Formula & Space group & System & Method & Result & experiment \\
\hline
C5H10N3O4P & P-1 & - & r²SCAN+rVV10 & number of electrons in occupied 2p states per O atom 5.0; VBM-referenced center of mass of the occupied O 2p partial DOS -3.40 eV; number of electrons in occupied 2p states per N atom 3.8; VBM-referenced center of mass of the occupied N 2p partial DOS -5.01 eV & - \\
V₂SrO₅ & No. 59 & - & harmonic phonons (r²SCAN+U, with PBEsol+U's Born charges) & lowest optical phonon frequency at Γ from r2SCAN+U (negative if imaginary) 82 cm-1; mean phonon wavenumber at the r²SCAN+U level 382 cm-1; E_ZPE (r²SCAN+U) 71.1 meV per atom; highest r2SCAN+U phonon frequency 1006 cm-1; single-axis r.m.s. atomic displacement √⟨u²⟩ of O at T = 0 K (r2SCAN with Hubbard U) 0.0583 Å; r2SCAN+U mean force constant of O 231 N/m & - \\
MgTlNaBr₆ & No. 163 & - & r²SCAN+rVV10 & number of electrons in occupied 6s states per Tl atom 1.1; VBM-referenced center of mass of the occupied Tl 6s partial DOS -5.52 eV; number of electrons in occupied 6p states per Tl atom 1.4; number of electrons in occupied 4p states per Br atom 5.5; VBM-referenced center of mass of the occupied Br 4p partial DOS -1.26 eV & - \\
ZnIrFeTa & No. 216 & - & r²SCAN & mean Bader atomic volume of tantalum 13.1 Å3; mean Bader atomic volume of iron 12.2 Å3; mean Bader atomic volume of iridium 20.4 Å3; mean Bader atomic volume of zinc 11.2 Å3 & - \\
ZrF₄·3H₂O & No. 14 & - & r²SCAN+rVV10 & elastic modulus c46 -9.4 GPa & - \\
CuCoTi₂ & No. 225 & (110) face, film 8.4 angstroms in thickness & vdW-DF3-opt2 & E_vac − EF 4.3 eV & - \\
CuPdCa₂ & No. 11 & - & r²SCAN & elastic modulus c46 0.2 GPa & - \\
IrTiSr & No. 129 & - & r²SCAN & Ti quadrupolar coupling constant CQ (absolute value) 16.4 MHz; max. NQR freq. (Ti) 3.52 MHz & - \\
Sn₂SbSe & No. 99 & - & r²SCAN+rVV10 & lightness (L*) 86; CIELAB a* (+ red, − green) 1; CIE b* 2; C*ab 3 & - \\
La4Pd12Al & Im-3m & - & r²SCAN & number of electrons in occupied 5d states per La atom 2.0; occupied La 5d band center relative to the Fermi level -3.35 eV; number of electrons in occupied 4f states per La atom 0.2; occupied La 4f band center relative to the Fermi level -2.94 eV; number of electrons in occupied 4d states per Pd atom 9.3; occupied Pd 4d band center relative to the Fermi level -3.33 eV & - \\
TlZnMoF6 & Imma & - & r²SCAN+U & Curie–Weiss temperature -3.3 K & - \\
LiGdO2 & Pnma & - & r²SCAN & modulus of rigidity (G) 56.9 GPa; elastic modulus (E) 147 GPa; Poisson's ratio 0.29; density 6.30 g/cc; B 119 GPa; elastic anisotropy index Aᵁ 0.26 & - \\
yttrium sesquisulfide (Y₂S₃) & No. 70 & - & GGA-PBEsol & volume 25 Å³ per atom & Y2S3 (P21/m): volume = 23.57 Å³/atom (293 K, diffraction) \\
Cu2ZnSnS4 & I-4 & Pt substituting for Zn, 1 in 4 & r²SCAN & ΔE_sub 2.4 eV & - \\
Sr₆CdZrB₆O₁₈ & No. 148 & - & r²SCAN & EFG Vzz (Zr) 3.23 ×10²¹ V/m²; Zr-site field-gradient asymmetry parameter 0.00; Zr quadrupolar coupling constant CQ (absolute value) 13.8 MHz; max. NQR freq. (Zr) 4.13 MHz; EFG Vzz (B) 2.67 ×10²¹ V/m²; B-site field-gradient asymmetry parameter 0.35 & - \\
ZrInNaF₆ & No. 149 & - & PET-MAD-S 1.6 (machine-learned potential) & softest optical mode frequency at q = 0 (negative if unstable) 39.90 cm-1 & - \\